When LiRuB (space group Fdd2) is calculated with r2SCAN meta-GGA, the volume is 12.0 Å³/atom. We ran CHGNet 0.3.0+D3(BJ) (machine-learned potential) on BiNiY (space group No. 216) (fixed YPtBi cell) (remark: without LO-TO splitting) and found that its top optical phonon is 93 cm-1. We ran HSE06 hybrid DFT on NaClO₄ (sodium perchlorate) (space group No. 215) and found that its net moment is 0.00 μB/atom. When Co₃NiAgO₈ (space group No. 12) is calculated with r2SCAN+U (remark: the magnetic order is undecided), the net moment is 0.00 μB/atom. We ran r2SCAN0 on Rb3TlF6 (space group Fm-3m) and found that its net moment is 0.00 μB/atom. We ran r2SCAN meta-GGA on PbPd₂Ca₅ (space group No. 140) (spin polarisation off) and found that its density is 4.54 g/cm³, its cohesive energy is 3.33 eV/atom and its states at Fermi level is 0.53 per eV per atom. When Al3PN2 (space group I-4m2) is calculated with PET-OMAD-S (machine-learned potential), the bulk modulus is 144 GPa. In the lab, NbC (Fm-3m) at ambient pressure shows a volume of 11.16 Å³/atom (diffraction). We ran r2SCAN meta-GGA on rock-salt niobium carbide (P = 7.5 GPa) and found that its volume is 11.0 Å³/atom. When GaAuCl₅ (space group No. 21) (spin polarisation off) is calculated with r2SCAN+D4, the density is 3.16 g/cm³. We ran r2SCAN+rVV10 on Ni₂PbTeO₆ (space group No. 63) and found that its largest atomic moment is 1.63 μB, its magnetisation is 0.00 T and its lead of parallel spins over the best other order is -7 meV per magnetic atom. When Mn₃Li₂F₈ (space group No. 2) is calculated with r2SCAN+U (remark: the magnetic order is undecided), the largest atomic moment is 4.22 μB, the magnetisation is 0.38 T and the lead of parallel spins over the best other order is -14 meV per magnetic atom. We ran HSE06 hybrid DFT on BaCN2 (space group Pnnm) and found that its theoretical band gap is 4.76 eV. We ran r2SCAN with the coupling to phonons on ThBiSb (space group P4/nmm) and found that its Sommerfeld coefficient γ in r2SCAN is 2.78 mJ/(mol K²). We ran r2SCAN meta-GGA on CrLiSe₂ (space group No. 166) and found that its net moment is 0.00 μB/atom. We ran DFT (PBEsol) on cristobalite-type boron phosphate (P = 4.5 GPa) and found that its theoretical smallest direct gap is 7.945 eV. When ordered Sn₀.₅Si₀.₅O₂ (space group No. 82) (-1.2% [001] uniaxial strain) is calculated with r2SCAN meta-GGA, the theoretical band gap is 3.95 eV. When RhMnO₄ (space group No. 113) is calculated with r2SCAN+U, the volume is 9.8 Å³/atom. We ran DFT (PBEsol) on Hg2STe (space group P3m1) and found that its density is 7.771 g/cm³, its mean distance to the nearest neighbour is 2.618 Å, its lattice constant a is 4.381 Å, its lattice constant c is 7.210 Å and its mean distance from the Hg site to its 4 nearest neighbours is 2.695 Å. When Lu₂Li₃Te₄ (space group No. 166) is calculated with r2SCAN+rVV10, the width of the clear window above the lowest plasmon is 0.00 eV, the width of the hyperbolic range of photon energy is 0.48 eV, the chroma C* is 15, the lightness L* is 51, the redness a* is 1 and the yellowness b* is -14. We ran r2SCAN+D3(BJ) on a 2D slab of NbSeSBr₂ (space group No. 12) (1 ML) and found that its cleavage energy is 0.27 J/m2. When BeSO4 (space group I-4) (+2% biaxial strain in the (001) plane) is calculated with GW (G₀W₀@PBE), the theoretical smallest direct gap is 10.37 eV. When Ag3CuF6 (space group P-1) is calculated with r2SCAN+rVV10, the net moment is 0.00 μB/atom. We ran DFT (PBEsol) on NiAs-type SnCu (space group P63/mmc) (+1.2% biaxial strain in the (0001) plane) and found that its strain normal to the (0001) plane is -0.629 %. When AlW₈Ge (space group No. 65) is calculated with DFT (PBE), the net moment is 0.00 μB/atom.